First-principles data

formula, space group, system, functional, remark, result, experiment
Ca2BiTaO6, Cmc21, at 300 K, r2SCAN, -, ω at 50% κph accumulation (100 nm grains) 46 1/cm; ω at 90% κph accumulation (100 nm grains) 394 1/cm, -
Sc2NCl2, P-3m1, -, rev-vdW-DF2, -, density 3.41 g/cm3; formation energy ΔEcp relative to the most competing phases -48 meV atom⁻¹; electronic density of states at the Fermi level N(EF) 0.29 per eV per atom, -
CaNi(SO4)2, C2/m, -, r²SCAN+U, -, b-axis hole effective mass 2.6 m₀; hole mass 2° off the bc-plane normal 3.4 m₀; effective mass of holes at 2° to the c-axis 43 m₀, -
Hf3GeO8, I-42m, -, DD-r²SCANH with spin-orbit coupling, -, excess of the smallest direct bandgap over the fundamental bandgap at the DD-r2SCANH level 0.15 eV, -
NaCaP, F-43m, -, r2SCAN, -, volume per atom 25.7 Å^3/atom, -
Ba2Pt2Zn, Immm, -, r2SCAN, -, ρλ along the worst axis 26.0 ×10⁻¹⁶ Ω m², -
Ba4AgAuO6, Cmcm, silver vacancy, DD-RSH-CAM, further charges may be stable, (0/−1) level relative to the valence band maximum 1.27 eV; (0/−1) level's depth below the conduction band minimum 2.67 eV, -
HfCuSi2, P4/nmm, -, r²SCAN+rVV10, -, ΔHf -0.50 eV per atom, -
wurtzite CoO, P63mc, -, r²SCAN+U, -, shortest Co–O distance 1.98 angstrom, -
Sr2SnSbAs, P21/m, at 300 K, r²SCAN+rVV10, -, ω at 50% κph accumulation 30 1/cm; ω at 90% κph accumulation 80 1/cm, -
Tl2SnCl6, Fm-3m, -, HSE06+D3, -, volume per atom 28.8 Å^3/atom, volume = 27.53 Å³/atom (diffraction)
Y4SnGeTe2, I-4m2, -, r²SCAN+rVV10, -, ρλ along the worst axis 102 ×10⁻¹⁶ Ω m², -
Y6NiBr10, P-1, -, HSE06 + spin-orbit coupling, -, "intrinsic conductivity normalised by the scattering time τ along the axis of highest σ at 600 K 0.0025 ×10¹⁸ per Ω m s; intrinsic conductivity normalised by the scattering time τ along the axis of highest σ at 900 K 0.069 ×10¹⁸ per Ω m s; relaxation-time-normalized conductivity at 600 K (undoped, second-highest principal value) 0.0023 ×10¹⁸ per Ω m s; relaxation-time-normalized conductivity at 900 K (undoped, second-highest principal value) 0.069 ×10¹⁸ per Ω m s; undoped electrical conductivity normalised by relaxation time τ (third principal axis, 600 K) 0.0013 ×10¹⁸ per Ω m s; undoped electrical conductivity normalised by relaxation time τ (third principal axis, 900 K) 0.035 ×10¹⁸ per Ω m s", -
SrZrO3/PbSnO3 on SrZrO3(001), -, -, a dielectric-dependent hybrid + spin-orbit coupling, -, valence-band offset (SrZrO3 minus PbSnO3) -0.980 eV; calculated band gap Eg of SrZrO3 5.93 eV; calculated band gap Eg of PbSnO3 3.03 eV, -
Tl2HfCl4F2, C2/m, -, r²SCAN+rVV10 shifted to the HSE06 gap, -, photon energy at which the direct absorption coefficient reaches 1 μm⁻¹ 5.23 eV; calculated absorption edge offset above Eg 0.27 eV; photon energy at which the direct absorption coefficient reaches 10 μm⁻¹ 5.27 eV; direct optical absorption coefficient α at λ = 589 nm 0.00 per μm; limiting efficiency of a 0.5-micrometre-thick solar cell based on the direct absorption spectrum 0.0 %, -
α′-Ga2S3, Cc, -, r2SCAN, -, energy above hull (E_hull) 0.0 meV atom⁻¹; cohesive energy 3.72 eV per atom; density 3.58 g/cm3, "cohesive energy = 3.92 eV per atom (heats of formation), density = 3.77 g/cm³ (monoclinic, wurtzite superstructure)"